Computed values

According to DFT (r2SCAN), HfNbTi2N2 in Pm (with the lattice vectors of HfZrTi2N2) has a mean distance to the nearest neighbour of 2.137 Å and a mean distance from the Nb site to its 3 nearest neighbours of 2.231 Å. According to r2SCAN+U and HSE06, AlTiO3 in P1 (remark: signs depend on the cell's orientation) has a piezoelectric strain coefficient (d21) of -0.7 pC/N, a piezoelectric strain coefficient (d22) of -0.7 pC/N, a piezoelectric strain coefficient (d23) of 1.0 pC/N, a piezoelectric strain coefficient (d24) of 2.4 pC/N, a piezoelectric strain coefficient (d25) of -1.3 pC/N and a piezoelectric strain coefficient (d26) of -0.2 pC/N. At the ADP (force field) level, hcp Cu in P63/mmc (under biaxial strain of +1.5% in the (0001) plane) shows a volume of 12.0 Å³/atom. In the lab, unstrained Cu (Fm-3m) shows a volume of 11.49 Å³/atom (180 K, diffraction). According to rVV10, InGa3Te2S2 in P3m1 ([1-100]–[11-20] shear strain: +2.25%) has a lowest optical phonon at the zone centre (negative if imaginary) of 19.20 cm⁻¹. According to r2SCAN+rVV10, the (001) surface of BaLaAgSe3 in Cmcm (ending in half a plane of BaAgSe over Se) has an outer atoms move out from slab middle (Ba) of -0.63 Å, an outer atoms move out from slab middle (Se) of 0.14 Å and an outer atoms move out from slab middle (Ag) of -0.21 Å. At the DFT (r2SCAN) level, Sc3Hf5N8 in R-3m shows a states at the Fermi level per eV per atom of its element (Sc 3d) of 0.31, a states at the Fermi level per eV per atom of its element (Hf 5d) of 0.41 and a states at the Fermi level per eV per atom of its element (N 2p) of 0.081. According to r2SCAN+U, Na2CaNpCl8 in P2/m has a sizes of spin moments (with spin-orbit coupling, Np) of 2.73 μB and a net spin moment (with spin-orbit coupling) of 2.87 μB per formula unit. At the r2SCAN with spin–orbit coupling level, mobile holes (h⁺) in LuPdAs in P-62m (remark: The undoped crystal's own electrons and holes change the coefficient by 10 μV/K or more up to 10²⁰ per cm³ at 300 K, up to 10²¹ at 600 K and up to 10²¹ at 900 K, and the second set's often at heavier doping and lower temperature too. Those values, of which some even have their sign reversed, hang on the overlap, and on giving electrons and holes the same relaxation time. r2SCAN can close a real gap. HSE06 gives these bands no gap) shows a highest power factor over relaxation time (300 K) of 4.9 ×10¹⁰ W/(m K² s), a highest power factor over relaxation time (600 K) of 8.3 ×10¹⁰ W/(m K² s) and a highest power factor over relaxation time (900 K) of 8.3 ×10¹⁰ W/(m K² s). According to r2SCAN+rVV10, the 121Sb Mössbauer parameters of ZnSnSbP in Cc has an isomer shift against InSb (Sb) of 0.06 mm/s, a quadrupole coupling (Sb) of 12.12 mm/s, a field gradient Vzz (Sb) of -27.6 ×10²¹ V/m² and a field gradient's asymmetry (Sb) of 0.54. At the r2SCAN+rVV10 level, ZnInAsTe in R3m shows a field gradient Vzz (Te) of 9.71 ×10²¹ V/m² and a field gradient's asymmetry (Te) of 0.00. At the r2SCAN+U level, BaGdFe2O5 in Pmma (T/K = 300) shows a frequency below which heat is carried in 100 nm grains (50%) of 72 cm-1 and a frequency below which heat is carried in 100 nm grains (90%) of 319 cm-1. At the DFT (r2SCAN) level, FePt4 in I4/m shows a bulk modulus of 247 GPa.